DFT results

| compound | space group | system | expt. | method | result |
|---|---|---|---|---|---|
| K2CuMn2HS4 | C2/m, #12 | - | - | r²SCAN | magnetic moment 0.0 μ_B/atom |
| Ge3Si2O(PO4)6 | P-31c, #163 | - | - | r²SCAN | elastic stiffness C11 152 GPa; elastic stiffness C12 13.6 GPa; elastic stiffness C13 56.0 GPa; elastic stiffness C33 193 GPa; elastic stiffness C44 55.3 GPa; elastic stiffness C15 -1.3 GPa |
| CO2 | P42/mnm | started as P42/mnm | - | GW (G0W0@r2SCAN) | calculated Eg 10.7 eV |
| VTe | Cmcm, #63 | - | VTe (P63/mmc): volume 20.61 Å³/atom (diffraction) | AM05 | volume per atom 21 Å³/atom |